{"formula": "ThCr2Si2-type ScCo₂Si₂", "xc": "LDA (VWN)", "calculated band gap [eV]": 0.00}
{"formula": "monoclinic GeSiO₄", "sg": "P2₁/c, monoclinic", "case": "under uniaxial strain of -1.5% in the [001] direction", "xc": "PBEsol", "calculated band gap [eV]": 3.07}
{"formula": "monoclinic Ba₂BiTaO₆", "xc": "DD-r²SCANH with spin-orbit coupling", "calculated band gap [eV]": 3.49, "lab value": "Ba2BiTaO6 (R-3): band gap = 3.2 eV (film, 40 nm, optical absorption)"}
{"formula": "tetragonal lithium calcium silicate", "sg": "I-42m, tetragonal", "xc": "BLYP", "calculated band gap [eV]": 5.74}
{"formula": "rhombohedral CaSb₂O₄", "sg": "R-3m, rhombohedral", "xc": "HSE06", "calculated band gap [eV]": 2.90}
{"formula": "K2Be5H12", "sg": "P1", "xc": "HSE06", "calculated band gap [eV]": 4.72}
{"formula": "NaBaAs", "sg": "P63mc", "xc": "DD-r²SCANH with spin-orbit coupling", "calculated band gap [eV]": 1.52}
{"formula": "monoclinic SrLa₃MgNiO₈", "sg": "Cm, monoclinic", "xc": "r²SCAN+U", "calculated band gap [eV]": 1.69}